Simulation summary

According to DFT (PBEsol), rutile lead dioxide (at 6 GPa) has a softest optical mode frequency at q = 0 (negative if unstable) of -82.56 cm-1.
According to PBEsol+D3, CsCdI2Br [No. 47] (+2.4% uniaxial strain along [010]) has a softest optical mode frequency at q = 0 (negative if unstable) of 35.20 cm-1.
At the DFT (PBEsol) level, beta-strontium cyanamide (+0.8% biaxial strain in the (0001) plane) shows a softest optical mode frequency at q = 0 (negative if unstable) of 198.6 cm-1.
According to PET-MAD-S 1.6 (machine-learned potential), Zr2RuN [No. 194] has a softest optical mode frequency at q = 0 (negative if unstable) of 53.37 cm-1.
According to PET-OMat-S (machine-learned potential), RhPtCuAl3 [No. 99] has a softest optical mode frequency at q = 0 (negative if unstable) of 76.90 cm-1.
At the DFT (PBEsol) level, beryllium telluride (BeTe) [No. 216] (+2.4% biaxial strain in the (110) plane) shows a softest optical mode frequency at q = 0 (negative if unstable) of 438.4 cm-1, a lattice thermal conductivity (κxx + κyy + κzz)/3 at room temperature of 66.16 W/m-K and a κl,avg (300 K, no isotope scattering) of 120.2 W/m-K.
According to DFT (PBEsol), antifluorite rubidium telluride has a softest optical mode frequency at q = 0 (negative if unstable) of 71.94 cm-1.
According to DFT (PBE), AlB2-type zirconium diboride [No. 191] (-0.8% biaxial strain in the (11-20) plane) has a softest optical mode frequency at q = 0 (negative if unstable) of 453.1 cm-1.
According to DFT (PBEsol), InBN2 [P-4m2] has a softest optical mode frequency at q = 0 (negative if unstable) of 243.8 cm-1.
At the DFT (PBEsol) level, MoSi2-type AlAu2 (on the lattice of MnAu2) shows a softest optical mode frequency at q = 0 (negative if unstable) of 98.06 cm-1.
At the DFT (PBEsol) level, BaCu2S2 [No. 139] (+2% biaxial strain in the (001) plane) shows a softest optical mode frequency at q = 0 (negative if unstable) of 73.37 cm-1.
At the MACE-MPA-0 (machine-learned potential) level, AlTiCN [No. 160] shows a softest optical mode frequency at q = 0 (negative if unstable) of 136.6 cm-1.
At the MACE-MPA-0 (machine-learned potential) level, ScAlNAs [No. 156] shows a softest optical mode frequency at q = 0 (negative if unstable) of 119.7 cm-1.
According to r2SCAN meta-GGA, Ir2Sb [No. 225] has a softest optical mode frequency at q = 0 (negative if unstable) of 156.2 cm-1, an electron-phonon coupling parameter of 0.192 and an electronic mean free path ℓ at room temperature of 24.10 nm.
At the PET-OMat-S (machine-learned potential) level, Ti2MoCN2 [P3m1] shows a softest optical mode frequency at q = 0 (negative if unstable) of 92.32 cm-1.
At the r2SCAN meta-GGA level, tetragonal diplatinum silicide (+3% biaxial strain in the (001) plane, other dimensions held) shows a softest optical mode frequency at q = 0 (negative if unstable) of 125.7 cm-1.
According to r2SCAN meta-GGA, alpha-Ti [P63/mmc] (-2.4% biaxial strain in the (0001) plane) has a softest optical mode frequency at q = 0 (negative if unstable) of 138.9 cm-1, a phonon-limited basal-plane resistivity at room temperature of 44.34 μΩ·cm, a c-axis electron-phonon resistivity at room temperature of 40.40 μΩ·cm, an electron-phonon coupling parameter of 0.486 and an electronic mean free path ℓ at room temperature of 3.233 nm. Measurements on unstrained Ti (P63/mmc) find a resistivity of 45.35 μΩ cm (single crystal, in the basal plane, 273 K) and an electron–phonon coupling constant of 0.38 (empirical, from tunnelling, Tc and specific heat). Measurements on unstrained Ti (hexagonal, P63/mmc) find a resistivity of 48 μΩ cm (single crystal, along c, 298 K).
At the PET-OMat-S (machine-learned potential) level, LiHgAs [F-43m] shows a softest optical mode frequency at q = 0 (negative if unstable) of 106.2 cm-1.
At the DFT (PBEsol) level, Rb2PtC2 [P-3m1] (on the lattice of Cs2PtC2) shows a softest optical mode frequency at q = 0 (negative if unstable) of 29.80 cm-1.
At the r2SCAN meta-GGA level, PtCu2Al [No. 164] shows a softest optical mode frequency at q = 0 (negative if unstable) of 72.01 cm-1.
According to PET-OMAD-S (machine-learned potential), InGaSbP3 [No. 156] has a softest optical mode frequency at q = 0 (negative if unstable) of 54.96 cm-1.
At the DFT (PBEsol) level, NaBr [Cmcm] shows a softest optical mode frequency at q = 0 (negative if unstable) of 31.13 cm-1.
At the DFT (PBE) level, L12 Ni3Ge (at 4 GPa) shows a softest optical mode frequency at q = 0 (negative if unstable) of 174.1 cm-1.
At the PET-MAD-S 1.6 (machine-learned potential) level, HfWRuC [No. 187] shows a softest optical mode frequency at q = 0 (negative if unstable) of 38.49 cm-1.
According to DFT (PBEsol), W3Re2 [No. 166] has a softest optical mode frequency at q = 0 (negative if unstable) of 113.1 cm-1, a phonon-limited basal-plane resistivity at room temperature of 13.88 μΩ·cm, a c-axis electron-phonon resistivity at room temperature of 15.62 μΩ·cm, an electron-phonon coupling parameter of 0.791 and an electronic mean free path ℓ at room temperature of 4.807 nm.
At the DFT (PBEsol) level, Ga2Al2P3As [No. 156] shows a softest optical mode frequency at q = 0 (negative if unstable) of 59.33 cm-1, a lattice thermal conductivity (κxx + κyy + κzz)/3 at room temperature of 45.20 W/m-K, a basal-plane (⊥ c) lattice thermal conductivity at room temperature of 50.68 W/m-K, a lattice thermal conductivity in the c direction at room temperature of 34.24 W/m-K and a κl,avg (300 K, no isotope scattering) of 46.32 W/m-K.
At the DFT (PBEsol) level, magnesium orthosilicate (Mg2SiO4) [No. 227] shows a softest optical mode frequency at q = 0 (negative if unstable) of 201.9 cm-1, a lattice thermal conductivity (κxx + κyy + κzz)/3 at room temperature of 31.39 W/m-K and a κl,avg (300 K, no isotope scattering) of 32.31 W/m-K. In the lab, Mg2SiO4 (forsterite, Pnma) shows a thermal conductivity of 3.3 W/(m K) (ceramic).
According to DFT (PBEsol), 2H-silver (+1% uniaxial strain along [1-100]) has a softest optical mode frequency at q = 0 (negative if unstable) of 71.83 cm-1, an electron-phonon coupling parameter of 0.149 and an electronic mean free path ℓ at room temperature of 43.32 nm. Measurements on unstrained Ag (Fm-3m) find an electron–phonon coupling constant of 0.11 (tunnelling).
At the MACE-MPA-0 (machine-learned potential) level, NiCu [No. 123] (on the lattice of IrCu) shows a softest optical mode frequency at q = 0 (negative if unstable) of 132.5 cm-1.
According to SevenNet-l3i5 (machine-learned potential), K2CaF4 [No. 139] has a softest optical mode frequency at q = 0 (negative if unstable) of -28.62 cm-1.
At the SevenNet-0 (machine-learned potential) level, TaVN2 [Imm2] shows a softest optical mode frequency at q = 0 (negative if unstable) of 148.3 cm-1.
At the DFT (PBEsol) level, TiSi2C3 [No. 119] shows a softest optical mode frequency at q = 0 (negative if unstable) of 209.2 cm-1, a lattice thermal conductivity (κxx + κyy + κzz)/3 at room temperature of 101.7 W/m-K, a basal-plane (⊥ c) lattice thermal conductivity at room temperature of 127.0 W/m-K and a κl,avg (300 K, no isotope scattering) of 112.3 W/m-K.